Computed values

With r²SCAN+rVV10, we obtain for Nb₂Sb₂S₇ [Imm2] a pressure coefficient of the band gap dE_g/dP of -49.9 meV/GPa, a computed ∂Eg/∂(ln V) of 0.69 eV, a computed direct-gap volume deformation potential aV of 0.10 eV and a bulk modulus B of 13.9 GPa.
Calculations on glassy Si–Y–O–N (27.8 at.% Si, 11.4 at.% Y, 37.1 at.% O and 23.7 at.% N) with r²SCAN with HSE06's shift (remark: a learned potential made the glass) yield a computed optical gap E_opt from Tauc extrapolation of 4.772 eV and an index of refraction at 633 nm of 1.860.
With DFT (r2SCAN), we obtain for LaCuAgIn intermetallic [F-43m] an interband imaginary permittivity ε″ at 3 eV of 8.5 and an interband imaginary permittivity ε″ at 5 eV of 7.3.
Calculations on Sr₁₈Co₁₂O₃₅ (strontium cobalt oxide) [P1] with hybrid DFT (HSE06) yield a computed fundamental gap including spin–orbit effects of 2.08 eV.
With DFT (r2SCAN), we obtain for SrLaGa3O7 [Cmm2] (remark: signs depend on the cell's orientation) an ionic contribution to the Pockels coefficient r51 of -0.84 pm/V, an ionic contribution to the Pockels coefficient r42 of 0.47 pm/V, an ionic contribution to the Pockels coefficient r33 of 0.40 pm/V, an ionic contribution to the Pockels coefficient r13 of 0.24 pm/V and an ionic contribution to the Pockels coefficient r23 of 0.12 pm/V.
Calculations on MgCd2Zn2S5 [Imm2] (-1% biaxial strain in the (001) plane) with HSEsol yield a computed band gap Eg of 2.71 eV.
With DFT (r2SCAN), we obtain for ScW₄C₅ (scandium tungsten carbide) [P6₃/mmc] a ΔEf of -0.27 eV/atom.
In the lab, Fe3Sn (P63/mmc) shows an ordered moment of 2.2 μB (for Fe, saturation magnetisation) and a saturation magnetisation of 1.48 T (300 K). Calculations on Fe₃Sn intermetallic [Pm-3m] with DFT (r2SCAN) yield a site magnetic moment (max.) of 2.81 μ_B, a magnetisation μ0M of 1.65 T and an abs(P(EF)) of 14 %.
Calculations on Eu₂NH [R-3m] with DFT (r2SCAN) yield a DOS at EF of 0.81 per eV per atom.
Calculations on HfTaMo2Ge2 [P4mm] with DFT (LDA) yield a mean atomic volume of 16.2 Å³ per atom.
With DFT (r2SCAN), we obtain for ScNiSn intermetallic [Pnma] a DOS at EF of 0.45 per eV per atom.
With r²SCAN with HSE06's shift, we obtain for glassy Zn–Si–Sn–In–O (22 at.% Zn, 8.3 at.% Si, 6.2 at.% Sn, 5 at.% In and 58.5 at.% O) (remark: a learned potential made the glass) an index of refraction at 633 nm of 1.911.
Calculations on the tetragonal La4310(101) surface (NiO-terminated, with O, NiO, O and La beneath) with DFT (r2SCAN) yield an E_vac − EF of 4.30 eV.
With DFT (r2SCAN), we obtain for W₂Mo₂Si₇Ge [I4mm] (under 3 GPa pressure) a near-Fermi-level density of states (DOS, window half-width ≈ 0.4 eV) of 0.103 states/eV per atom.
With rVV10, we obtain for zirconium replacing tantalum (ZrTa) (site 1 of 2) in 6R-tantalum diselenide (1 out of 8) (remark: doubtful: the cell isn't fully relaxed) a substitution energy E_sub of -1.51 eV.
With DFT (r2SCAN), we obtain for La2Ni6B [R-3m] a C_abs/V of a small sphere in water (400–700 nm) of 11 μm²/μm³ and a C_abs/V of a small sphere in water (700–1350 nm) of 3.9 μm²/μm³.